We ran r2SCAN+rVV10 on monoclinic NaInP2 (No. 4) and found that its bulk modulus is 31 GPa.

We ran r2SCAN+rVV10 on Be2GeF6 (C2) and found that its volume is 12 Å³/atom.

When γ2′-AuCd (wavelength: 633, thickness: 10) is calculated with r²SCAN, the least plasma energy over polarisations is 8.68 eV, the reflectance at 633 nm is 79 %, the plasmonic quality −ε1/ε2 at 633 nm is 1.26, the lightness L* is 92, the redness a* is -2 and the yellowness b* is -1.

When monoclinic Be2Ga2Te5 (No. 5) is calculated with r²SCAN, the formation energy is -0.4 eV/atom.

We ran r²SCAN on cubic LuRh3 (No. 221) and found that its width of the clear window above the lowest plasmon is 0.00 eV, its width of the hyperbolic range of photon energy is 0.00 eV, its chroma C* is 3, its lightness L* is 89, its redness a* is -1 and its yellowness b* is 3.

When tetragonal Y3Pt3BiSb2 (No. 119) is calculated with GGA-PBE, the volume is 25 Å³/atom.

When Ru3Rh (P-6m2) is calculated with MACE-MPA-0 (machine-learned potential), the lowest optical phonon at the zone centre (negative if imaginary) is 126.8 cm⁻¹.

We ran r²SCAN on Li at the Mg position in rhombohedral Mg2RhTaO6 (No. 146) and found that its room-temperature width of the acceptor's emission band is 0.61 eV and its defect's Huang-Rhys factor is 13.3.

When hexagonal LiBaBi (No. 187) is calculated with r2SCAN+rVV10, the density is 5.88 g/cm³, the energy above competing phases is 57 meV/atom and the cohesive energy is 3.10 eV/atom.

When cubic calcium chloride (CaCl2) (No. 225) is calculated with GGA-PBEsol, the bulk modulus is 44 GPa.

We ran MACE-MPA-0 (machine-learned potential) on a neutral B interstitial in ScZnSi (P-6m2) (36-atom cell, from the pure elements) (remark: doubtful: it relaxed to a cell whose proportions differ from the given one's by over 8%) and found that its formation energy is 1.0 eV.

When CaMgFeH6 (F-43m) is calculated with GGA-PBE, the volume is 8 Å³/atom.

We ran r2SCAN0 on rhombohedral TlB2F7 (No. 166) and found that its volume is 15 Å³/atom.

We ran r²SCAN on tetragonal LaIrSi (No. 109) and found that its volume is 22 Å³/atom. Experiment gives LaIrSi (P213) a volume of 21.47 Å³/atom (diffraction).

We ran GGA-PBEsol on cadmium dolomite (CdMgC2O6) and found that its density is 4.139 g/cm³, its mean distance to the nearest neighbour is 1.474 Å, its lattice constant a is 4.802 Å, its lattice constant c is 15.47 Å and its mean distance from the Cd site to its 6 nearest neighbours is 2.315 Å. When it is measured, a = 4.779, c = 15.688 Å (295 K, powder XRD).

When La2SnTe3 (P-4m2) is calculated with r²SCAN, the density is 6.71 g/cm³, the energy above competing phases is 59 meV/atom, the cohesive energy is 4.50 eV/atom and the states at Fermi level is 0.05 per eV per atom.

We ran GGA-PBEsol on 1T-tantalum carbosulfide and found that its resistivity at 300 K of a square wire 8 nm wide is 43.3 μΩ cm.

We ran SCAN on an α-cristobalite-like carbon dioxide(100) slab (No. 92) (8.1 Å thick) and found that its surface ionization energy is 8.8 eV.

We ran HSE on tetragonal bismuth oxyiodide and found that its calculated band gap is 2.3 eV. In the lab, BiOI (P4/nmm) shows a band gap of 1.78 eV (p-type).

We ran r2SCAN+rVV10 on cubic La3MgC (No. 221) and found that its density is 5.10 g/cm³, its energy above competing phases is 54 meV/atom, its cohesive energy is 4.57 eV/atom and its states at Fermi level is 1.32 per eV per atom.

When monoclinic Hf2ZrS6 (No. 12) is calculated with r²SCAN, the volume is 24 Å³/atom.

When rhombohedral ordered Ga1.5Al0.5O3 (No. 146) is calculated with r2SCAN, with polar phonons by Feynman's polaron, the mass of the electrons' large polaron is 0.383 mₑ.

We ran diffusion Monte Carlo on cohesion (with LDA's fixed nodes, against r2SCAN) on orthorhombic ditellurium bromide (Te2Br) (No. 59) and found that its correction by diffusion Monte Carlo to the cohesive energy is 0.01 eV per atom.

When rock-salt zirconium nitride (No. 225) is calculated with RPBE, the volume is 12 Å³/atom. In experiments on it, the volume is 11.99 Å³/atom (diffraction).

We ran PBE+D3(BJ) on a sheet of rhombohedral Bi2Se3 (R-3m) (2 layers) and found that its cleavage energy is 0.4 J/m2.

We ran r²SCAN on Ca2Mg5Pd3 (P4/mbm) and found that its density is 4.08 g/cm³, its energy above competing phases is 98 meV/atom, its cohesive energy is 2.93 eV/atom and its states at Fermi level is 0.49 per eV per atom.

When rhombohedral Be2AlCN (No. 160) is calculated with r²SCAN, the formation energy is -0.8 eV/atom.

We ran r²SCAN on hexagonal HfTi8C (No. 194) and found that its density is 5.71 g/cm³, its cohesive energy is 5.33 eV/atom and its states at Fermi level is 0.74 per eV per atom.

When rhombohedral ordered NaBr0.2Cl0.8 (No. 166) is calculated with r²SCAN, the volume is 23 Å³/atom.

When hexagonal Zr3Nb2AlSn3 (No. 193) is calculated with a learned potential, quasi-harmonic to first order, on a structure that the potential relaxed and DFT didn't, the mean linear thermal expansion at 300 K by a learned potential is 8.1 10⁻⁶/K, the mean linear thermal expansion from 300 to 1000 K by a learned potential is 8.5 10⁻⁶/K, the mean Grüneisen parameter at 300 K by a learned potential is 1.66, the thermal pressure coefficient at 300 K by a learned potential is 3.23 MPa/K, the thermal expansion along a at 300 K by a learned potential is 7.8 10⁻⁶/K and the thermal expansion along b at 300 K by a learned potential is 7.8 10⁻⁶/K.

When orthorhombic Ti3Hf2W3Si8 (No. 25) is calculated with r²SCAN (remark: doubtful: it includes the strain energy of another functional's geometry), the formation energy is -0.3 eV/atom.

We ran r2SCAN, of the electrons alone, at long wavelengths on rhombohedral Bi(IO3)3 (No. 148) and found that its birefringence is 0.204 and its refractive index is 2.083.